First-principles data

We ran DFT-r2SCAN on gamma-BiB3O6 in P21/c and found that its mean atomic volume is 9.1 Å³/atom. In experiments on BiB3O6 (C2), the volume is 11.13 Å³/atom (diffraction). When Co$_5$CuP in P4/mmm is calculated with optPBE-vdW, the mean atomic volume is 11.5 Å³/atom. We ran vdW-DF3-opt2 on MgAl$_2$SnO$_6$ in P$\bar{3}$m1 and found that its mean atomic volume is 11.3 Å³/atom. When Mg$_2$GaCrN$_4$ in Pmn2$_1$ is calculated with DFT-r2SCAN, the mean atomic volume is 11.7 Å³/atom. We ran r²SCAN+rVV10 on Ca$_3$MgPBiI$_2$ in Pm and found that its mean atomic volume is 31.5 Å³/atom. We ran DFT (LDA) on LuAuO2 in P63/mmc and found that its mean atomic volume is 15.0 Å³/atom. When alpha-NiMoO$_4$ (+0.8% isotropic strain within the (100) plane) is calculated with r²SCAN+rVV10, the mean atomic volume is 12.1 Å³/atom. We ran r²SCAN+D3(BJ) on Bi$_3$SbSeTe$_5$ in R3m (+2% isotropic strain within the (0001) plane) and found that its mean atomic volume is 33.8 Å³/atom. We ran r²SCAN+D4 on Zr$_3$C$_2$Bi$_2$ in R$\bar{3}$m and found that its mean atomic volume is 20.0 Å³/atom. When Pd4Au3Ga in I4/mmm is calculated with DFT-r2SCAN, the mean atomic volume is 15.8 Å³/atom. We ran GFN1-xTB (tight binding) on In4GaAs4P in R3m and found that its mean atomic volume is 26.6 Å³/atom. When GeSe in Pmmn is calculated with DFT-r2SCAN, the mean atomic volume is 23.7 Å³/atom. Experimentally, GeSe (Pnma) has a volume of 22.57 Å³/atom (diffraction). We ran DFT-r2SCAN on Ti$_2$AlC MAX phase in P6$_3$/mmc and found that its mean atomic volume is 13.9 Å³/atom. We ran DFT-r2SCAN on HfTaN$_2$ in Pbcm and found that its mean atomic volume is 11.1 Å³/atom. We ran DFT-r2SCAN on CuFe$_2$Se$_4$ in C2/m (remark: doubtful) and found that its mean atomic volume is 18.3 Å³/atom. We ran optB86b-vdW on YB4 in P4/mbm and found that its mean atomic volume is 10.1 Å³/atom. As measured, YB4 (P4/mbm) has a volume of 10.16 Å³/atom (diffraction).